compound & method & unit cell volume [Å³] \\
\hline
TmZnGe (P63/mmc, 12 atoms per cell, polycrystal, Guinier powder X-ray diffraction) & experiment & 233 \\
Ba4LiTa3O12 (8H perovskite, P63mc, 40 atoms per cell) & experiment & 556 \\
CoAl2O4 (spinel, Fd-3m, Z = 8) & experiment & 533 \\
Ni2P2O7 (P21/c, 22 atoms per cell, diffraction) & experiment & 236 \\
YbPb3 (Pm-3m, Z = 1, diffraction) & experiment & 115 \\
H2C2N (Pna21, Z = 8, 260 K, diffraction) & experiment & 422 \\
Ni3B (Pnma, Z = 4, powder XRD) & experiment & 152 \\
MgDy (CsCl type, Pm-3m, 2 atoms per cell) & experiment & 54 \\
KB3H8 (Cmcm, 48 atoms per cell, 298 K, diffraction) & experiment & 492 \\
Ca3Be6B5O16F (P63/m, 62 atoms per cell, 153 K, diffraction) & experiment & 540 \\
TlClO3 (R3m, hexagonal axes, Z = 3, 298 K, X-ray powder diffraction) & experiment & 260 \\
Ag2F (hexagonal, CdI2 type, P-3m1, 3 atoms per cell, X-ray powder diffraction) & experiment & 44 \\
SrFeAsF (ZrCuSiAs type, P4/nmm, 8 atoms per cell, 298 K, powder XRD) & experiment & 144 \\
CaV4O9 (P4/n, 28 atoms per cell, diffraction) & experiment & 348 \\
C5H8ON6 (P-1, Z = 2, 298 K, diffraction) & experiment & 355 \\
Al3Ti (D0_22, I4/mmm, 8 atoms per cell) & experiment & 127 \\